First-principles data

crystal	space group	system	theory	remark	result	measured
Ta3Pd2	I4/mmm	-	DFT-r2SCAN	-	density 15.04 g/cm³; mean distance to the nearest neighbour 2.743 Å; lattice constant a 3.277 Å; lattice constant c 15.54 Å; mean distance from the Ta site to its first shell of neighbours 2.931 Å	-
Nb7Zr	R-3m	-	DFT-r2SCAN	-	width of hyperbolic range 0.00 eV; mean interband ε2 from 800 to 2500 nm 22	-
MnS (manganous sulfide)	P63/mmc	-	DFT-r2SCAN	not the ground state	largest spin moment on one atom 4.454 μB	MnS (Fm-3m): ordered moment = 4.54 μB (powder, for Mn, 4.2 K, neutron diffraction)
Y5Ru4In	P4/mmm	-	DFT-r2SCAN	-	volume 21.0 Å³/atom	-
PtPd6Ni2	C2/m	-	DFT-r2SCAN	-	field gradient Vzz (Ni) 2.51 ×10²¹ V/m²; field gradient's asymmetry (Ni) 0.32; quadrupole coupling size (Ni) 9.81 MHz; highest NQR line (Ni) 4.99 MHz	-
NiRe2O8·4H2O	P-1	-	r2SCAN+U+rVV10	-	energy above hull 0.0 meV/atom; density 4.22 g/cm³; formation energy with spin-orbit coupling -1.389 eV/atom	Ni(ReO4)2(H2O)4 (phase not stated): density = 3.95 g/cm³
SnPbS2	Amm2	+1% biaxial strain in the (001) plane	DFT (LDA)	doubtful	mean electron mass 0.20 m_e	-
beta-gallium sesquioxide	C2/m	fluorine–hydrogen defect pair (F_O–H_i)	DFT-r2SCAN	-	transition level above valence band (+2/0) 2.91 eV	-
Cd3TeS2	Fdd2	native sulfur interstitial (S_i), in the growth that favours it most	r2SCAN+rVV10 with HSE06 band edges	-	formation energy with Fermi level at valence band top (charge +1) 1.34 eV; formation energy with Fermi level at valence band top (charge 0) 1.55 eV	-
WVB3	Cmcm	-	DFT-r2SCAN	-	unscreened plasma energy of free electrons 5.22 eV; least unscreened plasma energy over polarisations 4.16 eV; plasmonic quality −ε1/ε2 at 633 nm 0.40; sunlight absorbed by an opaque piece 35 %; daylight through a 10 nm film 25 %; width of hyperbolic range 0.00 eV	-
Np2K2O7	Imma	-	r2SCAN shifted to the HSE06 gap	-	refractive index at long wavelengths 1.99; electronic permittivity 3.94; refractive index at 589 nm 2.04; birefringence at long wavelengths 0.035; birefringence at 589 nm 0.036; Abbe number 23	-
TcRhAcO6	P312	-	DFT-r2SCAN	-	energy above hull 43 meV/atom; cohesive energy 5.59 eV/atom; density 6.93 g/cm³; formation energy with spin-orbit coupling -2.008 eV/atom	-
alpha-LiSiON	-	-	DFT-HSE06	-	theoretical least direct gap 7.20 eV	-
Tb2Pd2Pb	P4/mbm	-	DFT-r2SCAN	4f levels left out	theoretical band gap 0.00 eV	-
In2Zn2Ca3	Cmmm	-	DFT-r2SCAN	-	field gradient Vzz (Zn) 6.64 ×10²¹ V/m²; field gradient's asymmetry (Zn) 0.02; quadrupole coupling size (Zn) 19.6 MHz; highest NQR line (Zn) 5.87 MHz; field gradient Vzz (In) 4.08 ×10²¹ V/m²; field gradient's asymmetry (In) 0.38	-
M'-type gadolinium orthotantalate	-	-	DFT-HSE06	-	theoretical band gap 5.66 eV	-
Al6CrHf	P4/mmm	-	DFT-r2SCAN	-	sizes of spin moments (with spin-orbit coupling, Cr) 3.00 μB; net spin moment (with spin-orbit coupling) 2.93 μB per formula unit	-
PdVSe4	Cm	-	r2SCAN+rVV10	-	energy of formation -0.54 eV/atom	-
SnIn4Se4	Pa-3	-	r2SCAN+rVV10	-	band centre from the valence band top (filled shells, Sn 5p) -1.69 eV; electrons per atom (filled shells, Se 4p) 4.5; band centre from the valence band top (filled shells, Se 4p) -2.25 eV	-
Heusler SnFeRu2	-	-	DFT-r2SCAN	-	absorption of a small sphere in water (400 to 700 nm) 11 μm²/μm³; absorption of a small sphere in water (700 to 1350 nm) 4.4 μm²/μm³	-
2H-aluminum monophosphide	-	-	DFT-r2SCAN	-	electron Frohlich coupling 0.306; electron polaron binding 19 meV; electron polaron mass 0.35 m_e; hole Frohlich coupling 0.411; hole polaron binding 25 meV; hole polaron mass 1.0 m_e	-
Al3AgLa3Ge2	P-62m	-	DFT-r2SCAN	-	plasma frequency 2.64 eV; rms Fermi velocity 3.72 ×10⁵ m/s; resistivity times mean free path 27.8 ×10⁻¹⁶ Ω m²; lowest plasma frequency 2.03 eV; highest plasma frequency 2.90 eV; resistivity times mean free path along best axis 24.1 ×10⁻¹⁶ Ω m²	-
TiN(001) on top of lithium niobate-type LiNbO3(11−20)	-	-	r2SCAN+rVV10	this method failed a lab check: a work of adhesion's change between two substrates	work of separation 1.67 J/m²; work of adhesion (at most twice the metal's surface energy) 1.67 J/m²; contact angle 93.7 degrees	-
Bi2GeO5	C2/c	-	r2SCAN with spin–orbit coupling	-	valence spin splitting 0.00 meV; valence spin splitting coefficient α 0.00 eV Å; conduction spin splitting 0.00 meV; conduction spin splitting coefficient α 0.00 eV Å	-